Computed values

rock-salt RbBr [Fm-3m] by optB86b-vdW (remark: without LO-TO splitting) -> top zone-centre optical mode 93 cm⁻¹; vs expt.: RbBr (Fm-3m): highest zone-centre phonon 88 cm⁻¹ (film, far-infrared transmission)
O8SrTe3 [P42/m, No. 84], vacant O site (VO), Wyckoff 8k, (x, y, z) = (0.19, 0.59, 0.19), lowest defect E_f over the allowed chemical potential range by r2SCAN with HSE06 band edges (remark: further charges may be stable) -> defect formation enthalpy with the Fermi energy at midgap 0.84 eV
Cr12PdRh3 [Fm-3] by MS1 -> formation energy per atom 0.30 eV per atom
HfNiGe [Pnma] by DFT-HSE06 -> theoretical band gap 0.00 eV